With r²SCAN, we obtain for C40 VGe2 in #181 an average Bader charge of V of 0.95 e and an average Bader charge of Ge of -0.47 e.
Measurements on CaSnN2 (R-3m) find a band gap of 2.3 eV (UV-vis diffuse reflectance). Calculations on CaSnN2 in Pmmn with HSE yield a computed minimum vertical band gap of 2.013 eV.
With Boltzmann equation in r2SCAN, we obtain for CuCoMn4S8 in F-43m (remark: without scattering by electrons or spins; metallic, and in good metals electrons carry most of the heat; the lattice part leaves out scattering by electrons, so may be too high) a κL anisotropy (max/min) at 300 K from the r²SCAN phonon BTE of 1.00, a lattice thermal conductivity along the least conductive direction at 300 K (BTE, r2SCAN) of 9.13 W/(m·K) and a Tr(κL)/3 (r2SCAN, T = 300 K) of 9.1 W/(m·K).
With r²SCAN, we obtain for RhIn3 in #63 a DOS at the Fermi level of 0.32 per eV per atom.
With r²SCAN, we obtain for the C15b Laves phase MgCu4Sn(100) surface a surface energy of 1.36 J/m2.
With SevenNet-l3i5 (machine-learned potential), we obtain for ordered Mo0.5W0.5Ir3Ge4 in #146 (at 16 GPa) an average volume per atom of 14.0 Å3/atom.
Calculations on In2(O2)F6 in #69 with r2SCAN+rVV10 yield an average volume per atom of 16.9 Å3/atom.
With r²SCAN, we obtain for amorphous Ni68Ti12Ta11N9 (remark: a learned potential made the glass; this method failed its lab check) a κ_tot(300 K) of 5.17 W/(m·K), a thermal conductivity (electronic, 300 K) of 4.44 W/(m·K) and a vibrational thermal conductivity κ_vib (300 K) of 0.73 W/(m·K).
With r2SCAN+rVV10, we obtain for non-crystalline silicon aluminum oxide (Si0.67Al0.33O1.835) (remark: a learned potential made the glass; this method failed its lab check; its conductivities tend to be low) an Allen-Feldman thermal conductivity at 300 K of 0.915 W/(m·K) and a heat diffusivity at 300 K of 0.527 mm²/s.
With r²SCAN, we obtain for the Ti-Ca pair (Ti_Al–Ca_Al) in alpha-Al2O3 in #167 a double donor level (2+/+) above Ev of -0.30 eV, a donor level (+/0) above Ev of 0.08 eV, an acceptor level (0/−) above Ev of 4.16 eV and a double acceptor level (−/2−) above Ev of 6.01 eV.
Calculations on Sb at the Te position (Sb_Te) (site 1 of 2) in ordered HfSe1.5Te0.5 in #156 (1 in 8) with MACE-MPA-0 (machine-learned potential) (remark: doubtful: it includes the strain energy of another functional's geometry) yield an energy of substitution of 1.48 eV.
Calculations on a N self-interstitial (N_i) in Sr2O(CN2) in #166 with r2SCAN with HSE06 band edges yield a donor level (+/0) above Ev of 1.51 eV, a donor level (+/0) below Ec of 3.40 eV, an acceptor level (0/−) above Ev of 2.17 eV and an acceptor level (0/−) below Ec of 2.74 eV.
With r2SCAN+rVV10, we obtain for ordered GaAs0.75P0.25 in #215 a largest eigenvalue of κ_lat (r2SCAN, phonon BTE, T = 300 K) of 39.45 W/(m·K).
Calculations on NaInTaCl6 in P-31c with r2SCAN+rVV10 yield an average volume per atom of 28.4 Å3/atom.
Calculations on Heusler Ni2NbAl with vdW-DF-cx yield an average volume per atom of 13.1 Å3/atom.
Calculations on Ba5As2O2 in #69 with HSE yield a computed smallest direct gap of 1.36 eV and a bandgap calculated with spin–orbit coupling (SOC) of 1.31 eV.
With r2SCAN+rVV10 with HSE06 band edges, we obtain for the F-43m GaAs(110)/R-3c RhF3(10-14) heterojunction a VBO (film relative to the substrate) of 1.11 eV and a CBO (film relative to the substrate) of -0.79 eV.
Calculations on MnAu4In in P4/mmm with r²SCAN yield a zz component of the Mn electric-field-gradient tensor in its principal axis system of -1.62 ×10²¹ V/m², a ηQ(Mn) of 0.00, a Mn quadrupolar coupling magnitude of 12.9 MHz, a highest nuclear quadrupole resonance frequency of manganese of 3.87 MHz, a zz component of the In electric-field-gradient tensor in its principal axis system of -4.67 ×10²¹ V/m² and a ηQ(In) of 0.00.
Calculations on the B2 VTc(111) surface (terminated by Tc over V) with r²SCAN yield a WF of 4.07 eV.
Calculations on Cmcm BaPdS2(110) on an I-42d CuGaSe2(101) substrate with r2SCAN+rVV10 yield an interface separation energy of 0.574 J/m2, a d_min (film–substrate) of 2.20 Å and an interface dipole barrier of -1.30 eV.
With r²SCAN, we obtain for Cu3Ag2Zn4 in #12 a resistivity–mean free path product along the worst axis of 8.73 ×10⁻¹⁶ Ω m².
Calculations on V2IrC in #194 with r²SCAN yield an optical absorption per unit volume of a small spherical particle in water between 400 and 700 nm of 10 μm²/μm³ and an optical absorption per unit volume of a small spherical particle in water between 700 and 1350 nm of 2.9 μm²/μm³.
Calculations on electrons in the conduction band of AgInSeS in #24 with r2SCAN + spin-orbit coupling (remark: The undoped crystal's own electrons and holes change the coefficient by 10 μV/K or more up to 10¹⁸ per cm³ at 900 K, and the second set's often at heavier doping and lower temperature too. Those values hang on the gap, and on giving electrons and holes the same relaxation time. r2SCAN usually makes a gap too narrow. HSE06 gives these bands a gap of 1.23 eV) yield a thermoelectric power at 300 K and a carrier density of 1e+18 cm⁻³ of -213 μV/K, a thermoelectric power at 300 K and a carrier density of 1e+19 cm⁻³ of -73 μV/K and a thermoelectric power at 300 K and a carrier density of 1e+20 cm⁻³ of -23 μV/K.
Calculations on BaPdCuP2 in #119 with r²SCAN yield a Cu quadrupolar coupling magnitude of 6.32 MHz, a highest nuclear quadrupole resonance frequency of copper of 3.16 MHz, a zz component of the P electric-field-gradient tensor in its principal axis system of 8.13 ×10²¹ V/m² and a ηQ(P) of 0.06.